Within r2SCAN meta-GGA, AIS in R3m is found to have a shear modulus of 17.8 GPa, a Young's modulus of 49.2 GPa, a Poisson ratio of 0.38, a density of 5.43 g/cm³, a hydrostatic bulk modulus of 68.8 GPa and a universal anisotropy index of 2.1. In the lab, AgInS2 (chalcopyrite, I-42d) shows a density of 4.97 g/cm³ and a bulk modulus of 54.1 GPa.
Within r²SCAN+rVV10, Tb2Ge2O7 in Fd-3m is found to have a shear modulus of 126 GPa and a Young's modulus of 317 GPa.
Within r²SCAN+rVV10, Ba3Sb2S7 in C2/c is found to have a shear modulus of 18 GPa and a Young's modulus of 45 GPa.
Within r²SCAN+rVV10, Rh2ZnSe4 in Fd-3m is found to have a shear modulus of 39 GPa and a Young's modulus of 103 GPa.
Within r2SCAN meta-GGA, Ru5Ta7 in P-3m1 is found to have a shear modulus of 31 GPa and a Young's modulus of 88 GPa.
α-CuAgPO4 was studied in r2SCAN meta-GGA, where its shear modulus equals 29.4 GPa, its Young's modulus equals 79.1 GPa, its Poisson ratio equals 0.34, its density equals 5.40 g/cm³, its hydrostatic bulk modulus equals 61.7 GPa and its universal anisotropy index equals 2.3.
Within r2SCAN meta-GGA, Ti3Sb in Cmcm is found to have a shear modulus of 54.2 GPa, a Young's modulus of 141 GPa, a Poisson ratio of 0.30, a density of 6.21 g/cm³, a hydrostatic bulk modulus of 118 GPa and a universal anisotropy index of 0.30.
Al3Hf4C6 in P6_3/mmc was studied in r2SCAN meta-GGA, where its shear modulus equals 178 GPa, its Young's modulus equals 419 GPa, its Poisson ratio equals 0.18, its density equals 9.25 g/cm³, its hydrostatic bulk modulus equals 216 GPa and its universal anisotropy index equals 0.03.
Within r2SCAN meta-GGA, IrRh2CaC in P4/mmm is found to have a shear modulus of 87.2 GPa, a Young's modulus of 228 GPa, a Poisson ratio of 0.31, a density of 10.5 g/cm³, a hydrostatic bulk modulus of 196 GPa and a universal anisotropy index of 0.37.
Within r2SCAN meta-GGA, IrMnHf2 in Fm-3m is found to have a shear modulus of 104 GPa, a Young's modulus of 265 GPa, a Poisson ratio of 0.28, a density of 15.2 g/cm³, a hydrostatic bulk modulus of 203 GPa and a universal anisotropy index of 0.23.
Ca6Ti3Ta5N14 in P-3m1 was studied in r2SCAN meta-GGA, where its shear modulus equals 157 GPa and its Young's modulus equals 381 GPa.
epsilon-FeSi in P213 (no spin) was studied in r2SCAN meta-GGA, where its shear modulus equals 168 GPa and its Young's modulus equals 410 GPa. When FeSi (P213) is measured, the shear modulus is 116.5 GPa (ultrasonic interferometry with synchrotron X-rays) and the Young's modulus is 312 GPa (polycrystal, 273 K, flexural resonance).
Within r2SCAN meta-GGA, W3Nb in Fm-3m is found to have a shear modulus of 127 GPa, a Young's modulus of 331 GPa, a Poisson ratio of 0.31, a density of 16.4 g/cm³, a hydrostatic bulk modulus of 284 GPa and a universal anisotropy index of 0.14.
Ti2PbCaO6 in Amm2 was studied in r2SCAN meta-GGA, where its shear modulus equals 51 GPa and its Young's modulus equals 130 GPa.
Sn4PdRhBa2 in Amm2 was studied in r2SCAN meta-GGA, where its shear modulus equals 22.2 GPa, its Young's modulus equals 58.9 GPa, its Poisson ratio equals 0.32, its density equals 7.29 g/cm³, its hydrostatic bulk modulus equals 53.9 GPa and its universal anisotropy index equals 1.3.
Within r2SCAN meta-GGA, CdAs in Pbca is found to have a shear modulus of 26.4 GPa, a Young's modulus of 68.8 GPa, a Poisson ratio of 0.30, a density of 6.49 g/cm³, a hydrostatic bulk modulus of 58.3 GPa and a universal anisotropy index of 0.22. Experimentally, it has a density of 6.63 g/cm³ (orthorhombic).